Simulation summary

ScAgNiGa [P6_3mc, No. 186]
functional: PET-OMat-S (machine-learned potential)
mean atomic volume: 16.7 Å³/atom

Sb2InSn [P4/mmm, No. 123]
functional: PET-OMAD-S (machine-learned potential)
mean atomic volume: 27.8 Å³/atom

antimony(III) selenide [R-3c, No. 167]
functional: PET-OMAD-S (machine-learned potential)
mean atomic volume: 28.6 Å³/atom
measured: Sb2Se3 (Pnma): volume 26.92 Å³/atom (diffraction)

CaSnO3 [P4/mbm]
functional: LDA
mean atomic volume: 12.1 Å³/atom
measured: CaSnO3 (Pm-3m): volume 10.97 Å³/atom (diffraction)

LaPd2In [P6_3/mmc, No. 194]
functional: r2SCAN
mean atomic volume: 22.1 Å³/atom
measured: volume 21.84 Å³/atom (293 K, diffraction)

Co3PtN [Pm-3m, No. 221]
functional: r2SCAN
mean atomic volume: 10.9 Å³/atom

Ni11O10 [P-3m1, No. 164]
functional: r2SCAN
mean atomic volume: 9.2 Å³/atom

Li3Mn3CrO8 [C2/m, No. 12]
functional: r2SCAN+U
mean atomic volume: 9.5 Å³/atom

GeSi10C [P3m1, No. 156], (0001) biaxial strain, ε = -2%
functional: AM05
mean atomic volume: 18.0 Å³/atom

Sr4Pb3SnTe8 [R-3m]
functional: r2SCAN+rVV10
mean atomic volume: 35.6 Å³/atom

LaPtI [P-3m1, No. 164], (0001) biaxial strain, ε = +2.25%
functional: rVV10
mean atomic volume: 33.8 Å³/atom

NaLiTe [F-43m]
functional: PBEsol
mean atomic volume: 27.4 Å³/atom
measured: NaLiTe (Pnma): volume 25.07 Å³/atom (diffraction)